Computed values

1. La₃YO (Pm3̄m, cubic): r²SCAN+rVV10 G 30.0 GPa, modulus of elasticity 76.1 GPa, transverse contraction ratio 0.27, ρ_calc 6.29 g cm⁻³, bulk modulus 54.8 GPa, universal anisotropy 0.36
2. Mg₂Pt₄In₃ (Cmce, orthorhombic): r2SCAN spectral width of the hyperbolic regime 0.00 eV, average interband ε₂ between 800 and 2500 nm 47
3. Na on SiGe(001): r²SCAN with HSE06 band edges Schottky barrier to the conduction band 0.86 eV, Schottky barrier to the valence band 0.17 eV
4. Ba9Ca3Mo4N16 (P21): r²SCAN shifted to the HSE06 gap n(0) 2.35, electronic part of the relative permittivity (εel) 5.50, refractive index n (λ = 589 nm) 2.48, zero-frequency electronic birefringence Δn(0) 0.007, Δn at 589 nm 0.012, Abbe number Vd 13
5. HfO₂ (hafnium oxide) (Pca2₁, orthorhombic), magnesium-for-hafnium substitution: r2SCAN metastable (-1/-2) double acceptor level above the valence band 0.41 eV
6. CaGa₂O₄ (calcium gallate) (P2₁/c, monoclinic), gallium vacancy, site 4e at 0.3 0.1 0.89: r²SCAN with HSE06 band edges (remark: further charges may be stable) 300 K emission peak width (FWHM) for capture of a VBM hole by the -3 charge state 0.58 eV
7. CsKIn2Pb2 (P4mm): PBEsol (remark: doubtful: the k-mesh, or the interpolation on it, may be too coarse) N(E) within ~0.2 eV of EF 0.218 states/eV per atom
8. C₁₀H₆N₂S₂ (C2/c, monoclinic): r²SCAN+rVV10 elastic constant C46 -3.0 GPa
9. RhGa₆ (Ccce, orthorhombic), (100) slab: r2SCAN γ_surf 0.65 J/m2
10. Nb₂Pd₃Se₈ (Pbam, orthorhombic), nitrogen-for-selenium substitution, site 4g at 0.03 0.84 0, in the growth that favours it most: r²SCAN with HSE06 band edges defect formation energy at the valence band maximum (q = +1) 2.45 eV, defect formation energy at the valence band maximum (q = -1) 3.16 eV
11. Ti₄SbN₂S (P6̄m2, hexagonal): r2SCAN real part of the dielectric function at 633 nm -2.0, imaginary part of the relative permittivity at 633 nm 19
12. TiTa2Nb2 (C2/m): PBEsol N(E) within ~0.2 eV of EF 1.550 states/eV per atom, Voigt–Reuss–Hill shear modulus 46.86 GPa, E_Hill 129.2 GPa, Voigt-Reuss-Hill Poisson ratio ν_VRH 0.378, longitudinal sound speed in the polycrystalline material 4.586 km s⁻¹, polycrystalline transverse sound velocity 2.028 km s⁻¹
13. Al₅PBi₂Sb₂ (R3m, rhombohedral), +1.6% biaxial strain in the (0001) plane, other dimensions held: PET-OMat-S (machine-learned potential) E(ε) − E(0) 5.370 meV per atom, mean in-plane stress (negative in compression) 1.747 GPa
14. CdIn₄As₄Se (R3m, rhombohedral), arsenic vacancy, site 3a at 0 0 0.05: r²SCAN+rVV10 with HSE06 band edges (remark: further charges may be stable) no-phonon line energy for hole trapping by the defect in charge state +2 0.28 eV, Franck-Condon shift dFC for capture of a hole by a center of charge +2 0.64 eV, average phonon energy for hole capture in charge state +2 11 meV, lower bound on the Huang–Rhys factor S for hole capture in charge state +2 60.3, classical activation barrier to radiationless hole capture at a centre of charge +2 0.05 eV
15. H₃OBr (R3m, rhombohedral), nanosheet, 3 layers: rVV10 cleaving energy 0.29 J/m2
16. frohbergite (iron ditelluride): r²SCANh calculated band gap Eg 1.20 eV; vs experiment: band gap = 0.35 eV (electrical transport)
17. IrCu₂ (P3̄m1, trigonal): r2SCAN volume per atom 12.7 Å^3/atom
18. Cs6InAs3 (P21/m): r2SCAN net magnetization 0.00 μB per atom
19. LaFe₃Ge₂ (P6₃/mmc, hexagonal): r2SCAN formation enthalpy -0.38 eV/atom
20. NpPd5Al2 (I4/mmm): r2SCAN ħω_p 3.45 eV, square root of the mean-square Fermi velocity 5.05 ×10⁵ m/s, ρλ 23.0 ×10⁻¹⁶ Ω m², minimum plasma frequency 2.62 eV, ħω_p (max) 3.79 eV, resistivity × MFP along the best axis 18.8 ×10⁻¹⁶ Ω m²
21. Li₂MnF₄ (Pmmn, orthorhombic): r²SCAN+U, an upper bound polar well depth 0.0 meV per atom, polarisation switching energy barrier Eb 0.0 meV per atom
22. Zr₂Rh₄Ir₂B (I4/mmm, tetragonal): r2SCAN volume-normalised absorption cross-section of a small spherical particle in water over 400–700 nm 7.5 μm²/μm³, volume-normalised absorption cross-section of a small spherical particle in water over 700–1350 nm 5.3 μm²/μm³
23. BaSi₆N₈ (Imm2, orthorhombic): r2SCAN upper limit of the energy barrier to polarisation reversal 420 meV per atom, ideal polarisation reversal field (upper limit) 79.1 MV/cm, energy difference ΔE (non-polar reference minus polar structure) 420 meV per atom
24. 6H-barium titanate, n-type carriers: r²SCAN with spin–orbit coupling Seebeck coefficient at 900 K and a carrier concentration of 1e+18 cm⁻³ -703 μV K⁻¹, Seebeck coefficient at 900 K and a carrier concentration of 1e+19 cm⁻³ -506 μV K⁻¹, Seebeck coefficient at 900 K and a carrier concentration of 1e+20 cm⁻³ -321 μV K⁻¹, Seebeck coefficient at 900 K and a carrier concentration of 1e+21 cm⁻³ -189 μV K⁻¹
25. Y₂MgNi₄Ge₃ (P4̄m2, tetragonal): r2SCAN elastic constant C11 192 GPa, elastic constant C12 63.9 GPa, elastic constant C13 101 GPa, elastic constant C33 165 GPa, elastic constant C44 50.5 GPa, elastic constant C66 44.5 GPa
26. W₇₀Si₃₀ amorphous alloy: r2SCAN (remark: a learned potential made the glass; this method failed its lab check) overall thermal conductivity λ at 300 K 4.75 W/m·K, 300 K electronic heat conductivity λe 4.24 W/m·K, lattice thermal conductivity κL at 300 K 0.51 W/m·K
27. K₃YPu₂Te₆ (C2/m, monoclinic): r²SCAN+rVV10 principal EFG component Vzz at the Y site 0.29 ×10²¹ V/m², yttrium electric field gradient (EFG) asymmetry parameter 0.04
28. Sr₄CdTl₃ (I4/mmm, tetragonal): PBEsol bulk modulus 30 GPa
29. Pd(BF₄)F (C2/c, monoclinic): r²SCAN+rVV10 ρ_calc 4.06 g cm⁻³
30. GdScSi (I4/mmm, tetragonal): r2SCAN volume per atom 23.2 Å^3/atom
31. TmTa₂Pt₁₅Sn₂ (P4/mmm, tetragonal): r2SCAN volume per atom 16.1 Å^3/atom
32. Si₂BAs (I4̄2d, tetragonal): r²SCAN with spin–orbit coupling (remark: The undoped crystal's own electrons and holes change the coefficient by 10 μV/K or more up to 10¹⁸ per cm³ at 300 K, up to 10¹⁹ at 600 K and up to 10²⁰ at 900 K, and the second set's often at heavier doping and lower temperature too. Those values hang on the gap, and on giving electrons and holes the same relaxation time. r2SCAN usually makes a gap too narrow. HSE06 gives these bands a gap of 0.58 eV) undoped Seebeck coefficient at 300 K -71 μV K⁻¹, undoped Seebeck coefficient at 600 K -27 μV K⁻¹, undoped Seebeck coefficient at 900 K -2 μV K⁻¹